When Ge2Hf2Ir [C2/m] is calculated with DFT (r2SCAN), the computed band gap E_g is 0.0 eV.

We ran r2SCAN+U and HSE06 on F4FeMg [Cmmm] and found that its maximum polar LO phonon wavenumber is 608 cm^-1.

When Ca4K2O16Si4U [P-1] is calculated with DFT (r2SCAN), the Si 3p orbital occupancy per atom is 0.9, the mean energy of the filled silicon 3p states measured from the valence band edge is -3.76 eV, the O 2p orbital occupancy per atom is 5.1 and the mean energy of the filled oxygen 2p states measured from the valence band edge is -2.24 eV.

We ran DFT-PBEsol on Au4InLa [F-43m] and found that its Voigt–Reuss–Hill shear modulus is 25.04 GPa, its Young's modulus (Voigt–Reuss–Hill average) is 70.12 GPa, its C11 is 132.9 GPa, its C12 is 109.0 GPa, its C44 is 40.86 GPa and its ν_VRH is 0.400.

When Bi2Hf [I4/mcm] is calculated with r2SCAN+rVV10, the interband ε_2 averaged over 800–2500 nm is 38.

We ran DFT (r2SCAN) on Ir4Si5 [P-4c2] and found that its computed smallest direct band-gap energy E_g,dir is 0.48 eV and its computed E_g (with SOC) is 0.38 eV.

We ran r2SCAN with HSE06 band edges on a La(Ca) center in Ca2LaNbO6 [R3] (at (0, 0, 0) on Wyckoff site 3a, growth optimized to form this defect) (remark: further charges may be stable) and found that its charge-state +1 formation energy (E_F at the VB maximum) is -3.60 eV.

We ran r2SCAN+rVV10 with HSE06 band edges on La on Ba's site in BaAl2Te4 [P4/nbm] (in the growth that favours it most) (remark: further charges may be stable) and found that its charge-state +1 formation energy (E_F at the VB maximum) is -1.32 eV.

When the (V(Y)–Hf(Y)) defect complex in C-type O3Y2 is calculated with DFT (r2SCAN) (remark: the host may rearrange around Hf_Y–v_Y(+2); the host may rearrange around Hf_Y–v_Y(+1)), the (+2/+1) defect level above the top of the valence band is 0.02 eV.

When C2PSnTi4 [P-6m2] is calculated with DFT (r2SCAN), the Re ε_r at 633 nm wavelength is 2.2 and the imaginary permittivity ε″ at 633 nm is 19.

We ran r2SCAN+rVV10 on BaCu2Se4Sn [Ama2] and found that its atomic volume is 26 Å³ per atom. In the lab, it shows a volume of 26.37 Å³/atom (298 K, diffraction).

When Mn3RuN [Pm-3m] is calculated with DFT (r2SCAN), the computed band gap E_g is 0.0 eV.

We ran DFT (r2SCAN) on GeS5Y5 [C2/m] (remark: metallic, and in good metals electrons carry most of the heat) and found that its ratio of bulk modulus to shear modulus is 1.50, its longitudinal wave speed c_L is 5.71 km/s, its speed of sound (transverse waves) is 3.39 km/s, its average sound velocity is 3.76 km/s, its Debye temperature (Θ_D) is 388 K and its amorphous limit of the lattice thermal conductivity is 0.84 W/(m·K).

We ran DFT (r2SCAN) on Sr2MgWO6 [Fm-3m] and found that its average net Bader charge per Sr atom is 1.65 e, its average net Bader charge per Mg atom is 1.76 e, its average net Bader charge per W atom is 3.13 e and its average net Bader charge per O atom is -1.36 e.

When C2GaPTa4 [P-6m2] is calculated with LAK, the atomic volume is 14 Å³ per atom.

We ran r2SCAN+rVV10 on PbS2 [Pa-3] and found that its single-crystal elastic constant C11 is 69.6 GPa, its single-crystal elastic constant C12 is 38.2 GPa and its single-crystal elastic constant C44 is 5.5 GPa.

When GeSi3TaW [P4mm] is calculated with DFT-PBEsol, the DOS near E_F (about ±0.2 eV) is 0.230 states/eV per atom, the Voigt–Reuss–Hill shear modulus is 167.3 GPa, the Young's modulus (Voigt–Reuss–Hill average) is 393.3 GPa, the C11 is 340.1 GPa, the C12 is 142.1 GPa and the C13 is 100.3 GPa.

When LaPd10Sr [Pmmm] is calculated with DFT (r2SCAN), the La 5d orbital occupancy per atom is 1.8, the mean energy of the filled lanthanum 5d states measured from the Fermi level is -2.70 eV, the La 4f orbital occupancy per atom is 0.2, the mean energy of the filled lanthanum 4f states measured from the Fermi level is -2.04 eV, the Pd 4d orbital occupancy per atom is 9.3 and the mean energy of the filled palladium 4d states measured from the Fermi level is -2.55 eV.

We ran r2SCAN+D3(BJ) on BrH2La [R-3m] (under an applied pressure of 4.5 GPa) and found that its lowest optical phonon frequency at Γ (imaginary shown as negative) is 50.77 cm^-1.

We ran hybrid DFT (HSE06) on GeS3Sn [P2_1/c] and found that its computed smallest direct band-gap energy E_g,dir is 2.34 eV, its computed E_g (with SOC) is 2.16 eV and its computed minimum direct band gap with spin-orbit coupling is 2.33 eV. Experimentally, GeS3Sn (P21/c) has a band gap of 2.23 eV.

We ran r2SCAN with HSE06 band edges on a Li(Ca) center in gamma-Ca2O4Si (4a site at (0, 0, 0)) (remark: further charges may be stable) and found that its (0/-1) defect level above the top of the valence band is 1.75 eV and its (0/-1) defect level below the bottom of the conduction band is 4.18 eV.

We ran r2SCAN+rVV10 on Cl5Cs3Mg(110) [I4/mcm] and found that its γ_surf is 0.3 J m-2.

We ran r2SCAN+rVV10 on BaY2CuO5 [Pnma] and found that its computed band gap E_g is 1.6 eV.

When Cl7FrPu2 [Cmmm] is calculated with r2SCAN+U, the shortest Pu–Cl distance is 2.74 Å and the shortest Fr–Cl distance is 3.76 Å.

When Au2CeIn4 [Pnma] is calculated with DFT (r2SCAN), the In 5s orbital occupancy per atom is 1.2, the mean energy of the filled indium 5s states measured from the Fermi level is -5.76 eV, the In 5p orbital occupancy per atom is 2.1 and the mean energy of the filled indium 5p states measured from the Fermi level is -3.34 eV.

We ran DFT (r2SCAN) on Ti2Mn2Fe2GeSi [P-4m2] and found that its imaginary part of the interband dielectric function at 0.5 eV is 38, its imaginary part of the interband dielectric function at 0.75 eV is 36, its imaginary part of the interband dielectric function at 1 eV is 25, its imaginary part of the interband dielectric function at 1.25 eV is 18, its imaginary part of the interband dielectric function at 1.5 eV is 18 and its imaginary part of the interband dielectric function at 2 eV is 23.

When S3Ti [P2_1/m] is calculated with optB86b-vdW, the computed smallest direct band-gap energy E_g,dir is 0.30 eV. In experiments on S3Ti (P21/m), the band gap is 1.3 eV.

We ran DFT (r2SCAN) on CaMo2Ge2C [P4/mmm] and found that its absolute value of eQV_zz/h at the molybdenum nucleus is 9.87 MHz, its highest pure quadrupole resonance frequency of molybdenum is 2.75 MHz, its EFG V_zz (Ge) is 1.26 ×10²¹ V/m², its η_Q(Ge) is 0.00, its absolute value of eQV_zz/h at the germanium nucleus is 5.98 MHz and its highest pure quadrupole resonance frequency of germanium is 0.996 MHz.

When C2TaV [Pmmn] is calculated with MACE-MPA-0 (machine-learned potential), the E_form is -0.5 eV per atom.

When C2MgO6V [R-3] is calculated with r2SCAN+U, the m_e* is 3.90 m_e.

We ran DFT (r2SCAN) on Y3AgN [Cmcm] and found that its K_0 is 82 GPa.

When Br6KV2 [C2/m] is calculated with r2SCAN+U+rVV10, the orbital-resolved DOS at E_F for V 3d (eV⁻¹ per V atom) is 1.50 and the orbital-resolved DOS at E_F for Br 4p (eV⁻¹ per Br atom) is 0.11.